DFT results

Q: What does DFT-PBEsol give for ScGe$_{2}$TaO$_{8}$ (space group I$\bar{4}$m2)?
A: The static k value is 16.

Q: What does DFT-PBEsol give for CaIn2Se4 (space group P-42m) (remark: doubtful)?
A: The static k value is 9.

Q: What does PBEsol+U give for V$_{3}$O$_{4}$F$_{2}$ (space group Pmn2$_{1}$)?
A: The static k value is 22.

Task: estimate the DFT-PBEsol result for Mg$_{6}$SO$_{3}$Se$_{2}$ (space group P1).
Answer: static k value 9

Task: estimate the DFT-PBEsol result for cubic boron arsenide (space group F$\bar{4}$3m) (pressure: 12 GPa).
Answer: static k value 10

Q: What does r²SCAN+U and HSE06 give for Mg$_{3}$Mn$_{2}$O$_{8}$ (space group Cmce)?
A: The static k value is 10.

Task: estimate the DFT-r2SCAN result for NaLa2(CO3)3F (space group P-6m2).
Answer: static k value 10

Measurements on GeO2 (P42/mnm) find a static permittivity of 14.5 (single crystal, in the basal plane, infrared reflectance).
Q: What does DFT-r2SCAN give for rutile GeO2 (space group P42/mnm)?
A: The static k value is 13.